Computed values

1. Ag2Au3Zn4 (C2/m): r2SCAN meta-GGA interband ε_2 at 3 eV 8.8, interband ε_2 at 5 eV 3.6
2. GaNa5Pb2 (P21/m): r2SCAN meta-GGA E above hull 36 meV atom⁻¹, atomization energy per atom 1.94 eV/atom, crystallographic density D_x 3.99 g/cm3, formation energy per atom including spin-orbit coupling -0.225 eV/atom
3. B6CaCo2 (Immm): r2SCAN meta-GGA spectral reflectance R(λ) at 450 nm 39 %, spectral reflectance R(λ) at 550 nm 48 %, spectral reflectance R(λ) at 633 nm 51 %, spectral reflectance R(λ) at 650 nm 53 %
4. purple plague (Al2Au) (Fm-3m): GGA-PBEsol atomic volume 18.1 A^3/atom; vs lab value: volume = 18.00 Å³/atom (diffraction)
5. Gd3InO6(11-23) surface (R-3): r2SCAN meta-GGA E_surf 1.24 J m⁻²
6. ordered Hg0.75Zn0.25Se0.25Te0.75 (Pmm2), +0.8% equibiaxial strain in (001): GAM calculated energy gap 0.00 eV
7. AlO3Yb (Pnma): r2SCAN meta-GGA net spin moment 0.20 μB per atom; vs lab value: saturation moment per atom = 0.76 μB (2 K, angle-dependent magnetisation at 5 T)
8. N2O5Zr4 (I4cm): r2SCAN meta-GGA (remark: signs depend on the cell's orientation) Pockels tensor component r13 (electronic part) -0.18 pm/V, Pockels tensor component r33 (electronic part) -0.28 pm/V, Pockels tensor component r51 (electronic part) -0.18 pm/V
9. Bi5La8Zn (I-4): r2SCAN+rVV10 mean La Bader volume 26.8 Å^3, mean Zn Bader volume 35.0 Å^3, mean Bi Bader volume 43.4 Å^3
10. MgPd2Ta (P4/mmm): r2SCAN meta-GGA orbital-resolved DOS at E_F for Ta 5d (eV⁻¹ per Ta atom) 1.00, orbital-resolved DOS at E_F for Pd 4d (eV⁻¹ per Pd atom) 0.25
11. BaInNbO5(100) surface (C2/c), O-terminated, with O and BaInNbO beneath, from the bulk band edges: HSE06 hybrid DFT surface EA 2.85 eV
12. Cl6Cs2Pb (Fm-3m): r2SCAN+rVV10 minimum Pb–Cl interatomic distance 2.54 angstrom, minimum Cs–Cl interatomic distance 3.66 angstrom